Simulation summary

LiAlMo2O8 (P-1), Ta substituting for Mo (site 1 of 2), 1 in 8 by r2SCAN0 (remark: doubtful) → calculated maximum gap around the Fermi energy 3.898 eV
Cl2CrH4O2 (C2/m), F_{O}, on 1 of 6 sublattice sites by HSE06 (remark: not the ground state; doubtful: the cell's symmetry or starting geometry may have kept it from a lower structure) → calculated maximum gap around the Fermi energy 1.500 eV, calculated ε(lowest unoccupied) − ε(highest occupied) 0.034 eV, maximum site-projected spin moment 3.728 μ_B
ordered Mg0.5Zn0.5S (Pna21) by HSE06 → calculated maximum gap around the Fermi energy 3.976 eV, calculated ε(lowest unoccupied) − ε(highest occupied) 3.976 eV
RbNbS3 (Cm) by DD-r2SCANH → calculated maximum gap around the Fermi energy 1.729 eV, calculated ε(lowest unoccupied) − ε(highest occupied) 1.729 eV
wolframite-type NiMoO4 (P2/c), Bi substituting for Ni, 1 in 4 by WC (remark: not the ground state) → calculated maximum gap around the Fermi energy 0.329 eV, calculated ε(lowest unoccupied) − ε(highest occupied) 0.000 eV [measured: undoped NiMoO4 (P2/c): band gap 1.7 eV (polycrystal, 295 K, optical reflectance edge)]
chalcopyrite AlCuSe2, Pd_{Al}, on 1 of 10 sublattice sites by PBEsol (remark: doubtful: the moment doesn't fit the electron count, so bands are partly filled on this k-mesh) → calculated maximum gap around the Fermi energy 0.669 eV, calculated ε(lowest unoccupied) − ε(highest occupied) 0.000 eV [measured: undoped AlCuSe2 (I-42d): band gap 2.67 eV (direct)]
Al4AsGaP4 (I-4), neutral V_{Ga}, 40-atom supercell by HSE06 → calculated maximum gap around the Fermi energy 1.177 eV, calculated ε(lowest unoccupied) − ε(highest occupied) 0.900 eV, total magnetic moment per cell 3 μ_B, maximum site-projected spin moment 0.366 μ_B
Br2O5Sb4 (P21/c), neutral H_{i}, 44-atom supercell by LDA → calculated maximum gap around the Fermi energy 2.084 eV, calculated ε(lowest unoccupied) − ε(highest occupied) 0.000 eV [measured: undoped Br2O5Sb4 (P21/c): band gap 3.4 eV (powder, UV-vis absorption edge)]
Sr2TlInI6 (R3), neutral I interstitial, 30-atom cell by r2SCAN → calculated maximum gap around the Fermi energy 2.394 eV, calculated ε(lowest unoccupied) − ε(highest occupied) 0.311 eV
SSeZr (Pnma), neutral F_{i}, 24-atom supercell by HSE06 (remark: doubtful: the k-mesh, or the interpolation on it, may be too coarse) → calculated maximum gap around the Fermi energy 1.267 eV [measured: SSeZr (P-3m1): band gap 1.46 eV (single crystal, n-type, approximate)]
stannite-type CdCu2SnTe4, S_{Te}, 6.25% S substitution by PBEsol → calculated maximum gap around the Fermi energy 0.241 eV, calculated ε(lowest unoccupied) − ε(highest occupied) 0.000 eV
Cd6S4SeTe (R3), neutral V_{Cd} (next to 4 S), 24-atom supercell by mBEEF (remark: doubtful: the moment doesn't fit the electron count, so bands are partly filled on this k-mesh) → calculated maximum gap around the Fermi energy 1.625 eV, calculated ε(lowest unoccupied) − ε(highest occupied) 0.000 eV
Rb2PbO3 (Pnma), Ga substituting for Pb, 1 in 4 by HSE06 (remark: doubtful) → calculated maximum gap around the Fermi energy 1.274 eV
Ni2O4Si (Fd-3m) by PBEsol (remark: doubtful: two programs disagree under PBEsol) → calculated maximum gap around the Fermi energy 0.836 eV, calculated ε(lowest unoccupied) − ε(highest occupied) 0.836 eV
ilmenite-type ZnSnO3 (R-3), Nb substituting for Zn, 1 in 8 by HSE06 → calculated maximum gap around the Fermi energy 1.885 eV, calculated ε(lowest unoccupied) − ε(highest occupied) 0.000 eV [measured: undoped ZnSnO3 (R-3): optical gap 3.7 eV (at an unstated temperature, by optical absorption)]
gallium bismuth selenide Ga8BiSe7 (C2/m), near pair by vdW-DF (remark: doubtful) → calculated maximum gap around the Fermi energy 0.221 eV
silver cadmium indium selenide AgCdInSe3 (Cm) by HSE06 → calculated maximum gap around the Fermi energy 0.738 eV, calculated ε(lowest unoccupied) − ε(highest occupied) 0.738 eV